Crystal; Space group; Case; Functional; Remark; Calculated bandgap energy [eV]; experiment
In2CuAgS4; I-4; -; r2SCANh; -; 1.1; -
Na2PtF6; P42/mnm; -; HSE06; -; 4.9; -
Eu2SeAt2; R-3m; -; HSE06; -; 1.7; -
SnPb2SiP4; I-4; -; SCAN0; -; 1.1; -
Co3NiCa4Si8O24; P1; -; HSE06; -; 4.8; -
Be2Zn3S4Se; I-4m2; +1.2% shear strain between [100] and [001]; evGW0@r2SCAN; -; 4.3; -
IrV7; I4/mmm; -; SG4; -; 0.0; -
PtCdSi; Pnma; on the lattice of MgPtSi; MS2; -; 0.0; -
PdMoHf2 (110); P4/mmm; 4.7 Å film; HSE06; -; 0.0; -
Al8Fe4Ti; I4/mmm; at 5 GPa; r2SCAN+rVV10; doubtful; 0.0; -
SrZn(CN2)2; Cmcm; -; GW (G₀W₀@r2SCAN); -; 5.3; -
LiNbO3-type ZnGeO3; R3c; -; HSE06; -; 3.6; -
LaLi2NaCl6; R3; -; HSE06; -; 6.5; -
GaAu2Zn; P63/mmc; at 10 GPa; HSE06; -; 0.0; -
Ta2PaK3O9; P-3m1; -; HSE06; -; 4.3; -
Ba3Cu2PuO9; C2/m; -; r²SCAN; -; 0.6; -
Sn5SSe3Te; I4mm; on the lattice of Pb5SSe3Te; SOGGA; -; 0.0; -
ZnBaOTe; Cmcm; -; an optimally tuned hybrid with spin-orbit coupling; -; 2.8; -
V2Zn3O8; R-3m; -1% biaxial strain in the (0001) plane; RS-DDH; -; 5.1; unstrained V2Zn3O8 (Cmce): band gap 2.96 eV (powder, UV-vis absorption edge with integrating sphere)
Cr5CsSe8; C2/m; at 2 GPa; r²SCAN; doubtful; 0.4; -
Ca2K2AsP; P-4m2; -; GGA-PBEsol; -; 1.4; -
Zn3MgS2Se2; Pmm2; -; HSE12s; -; 3.0; -
TiHfSi2; Pmn21; -; HSE06; -; 0.0; -
AlGaI4; Pnna; -; G0W0 with spin-orbit coupling; -; 5.2; -